DFT results

Task: estimate the DFT (r2SCAN) result for A15 Ta$_3$Sb.
Answer: modulus of elasticity in shear 91.7 GPa, modulus of elasticity 238 GPa, Poisson's ratio (μ) 0.30, mass density 15.1 g/cm^3, bulk modulus B 199 GPa and A^U 0.64

Q: What does r2SCAN with HSE06 band edges give for a vacancy on the oxygen sublattice in K$_2$Zn(H$_2$P$_2$O$_7$)$_2$·2H$_2$O in P$\bar{1}$, #2 (site 2i at 0.05 0.21 0.77, in the growth that favours it most) (remark: further charges may be stable)?
A: The formation energy with the Fermi level at midgap is 1.68 eV.

Q: What does DFT (r2SCAN) give for CaRh6SiSb3 in P-6m2?
A: The position of the reflectivity dip is 560 nm and the reflectivity at the dip is 49 %.

Task: estimate the DFT (PBEsol) result for Ti$_3$Co$_2$Cu in P4/mmm, #123 (-1.5% biaxial strain in the (001) plane).
Answer: lowest zone-centre optic mode frequency (negative when imaginary) 90.77 cm-1

Task: estimate the r2SCAN+SOC result for M-YTaO4 in C2/c (at 4.5 GPa).
Answer: V/N 12 Å³ per atom
When YTaO4 (P2/c) at ambient pressure is measured, the volume is 12.21 Å³/atom (diffraction).

Task: estimate the r2SCAN+rVV10 result for amorphous In67Sn18Zn9Al6 oxide (remark: a learned potential made the glass).
Answer: constant-volume specific heat (harmonic approximation, 500 K) 0.440 J/g·K and constant-volume specific heat (harmonic approximation, 600 K) 0.453 J/g·K

Task: estimate the DFT (r2SCAN) result for TiNbAlC in P$\bar{3}$m1, #164.
Answer: electron-phonon resistivity at 300 K 20 μΩ-cm
Experiment gives TiNbAlC (P63/mmc) a resistivity of 78 μΩ cm (300 K).

Q: What does r2SCAN+rVV10 give for KNa2ScCl6 in R3?
A: The m$_e$* is 33.00 m_0.